Simulation summary

At the r²SCAN level, Ti2GaC MAX phase shows a mean linear thermal expansivity at 100 K of 3.8 10⁻⁶/K, a mean linear thermal expansivity at 200 K of 6.3 10⁻⁶/K, a mean linear thermal expansivity at 300 K of 7.5 10⁻⁶/K, a mean linear thermal expansivity at 400 K of 8.0 10⁻⁶/K, a mean linear thermal expansivity at 500 K of 8.4 10⁻⁶/K and a mean linear thermal expansivity at 700 K of 8.7 10⁻⁶/K.

At the r²SCAN level, Ag3IrCl2F6 (space group C2/m) shows an Ag 4d electron count per atom (filled states) of 9.8, an occupied Ag 4d band centre relative to EF of -2.10 eV, an Ir 5d electron count per atom (filled states) of 6.3, an occupied Ir 5d band centre relative to EF of -4.23 eV, a Cl 3p electron count per atom (filled states) of 5.5 and an occupied Cl 3p band centre relative to EF of -3.09 eV.

At the r²SCAN+rVV10 level, orthorhombic K2As3 (space group Fmmm, orthorhombic) shows a mean Bader charge on potassium atoms of 0.78 e and a mean Bader charge on arsenic atoms of -0.52 e.

At the PBEsol level, NpAl3 (space group Pm-3m) (+4.5% uniaxial strain along [110]) (remark: not the ground state) shows a density of states within about 0.2 eV of the Fermi energy of 1.852 states/eV per atom, a mean carrier speed at the Fermi energy of 1.264 10⁵ m/s, a spin polarization near EF of 70.87 %, a largest local magnetic moment (spin contribution) of 3.335 Bohr magnetons, an E_strain of 15.16 meV/atom and a σ (uniaxial, tension positive) of 5.296 GPa. In the lab, NpAl3 (Pm-3m) shows an ordered moment of 1.3 μB (for Np, roughly, at a low temperature, by neutron diffraction and Mössbauer spectroscopy, on a polycrystal).

At the PBEsol level, Ti3Co2Ag3 (space group P-62m) (on the lattice of Ti3Co2Cu3) shows a lowest optical-branch frequency at the BZ center (negative for an imaginary mode) of 88.22 cm^-1.

According to r²SCAN, cubic Ta2VRu (space group Fm-3m, cubic) has an electronic density of states at the Fermi level N(EF) of 0.47 per eV per atom.

According to r²SCAN, orthorhombic Ca2Ru5B4 (space group Fmmm, orthorhombic) has a Ca-3d N(EF) per eV per Ca atom of 0.16, a Ru-4d N(EF) per eV per Ru atom of 0.89 and a B-2p N(EF) per eV per B atom of 0.17.

At the r²SCAN level, the orthorhombic In2TeO5 (011) surface (space group Pnma, orthorhombic) (remark: perhaps lowered by a distortion) shows a specific surface energy of 0.55 J/m^2.

According to r²SCAN+U, triclinic Zn2V4O9 (space group P-1, triclinic) has a hole mass along the b-axis of 0.85 m₀ and a hole effective mass at 3° from the a* axis of 18 m₀.

According to HSE06, Ca2Rh4InGa3 (space group P-4m2) has a density of states within about 0.4 eV of the Fermi energy of 0.325 states/eV per atom.

At the r²SCAN+rVV10 level, monoclinic PtTe2Br (space group C2/m, monoclinic) shows a Br 4p electron count per atom (filled states) of 5.4 and an occupied Br 4p band centre relative to EF of -2.17 eV.

According to r²SCAN with spin–orbit coupling, conduction electrons in orthorhombic Ba2SrSnS4 (space group Imma, orthorhombic) has a maximum PF/τ at 300 K of 8.0 ×10¹⁰ W/(m K² s), a maximum PF/τ at 600 K of 26 ×10¹⁰ W/(m K² s) and a maximum PF/τ at 900 K of 48 ×10¹⁰ W/(m K² s).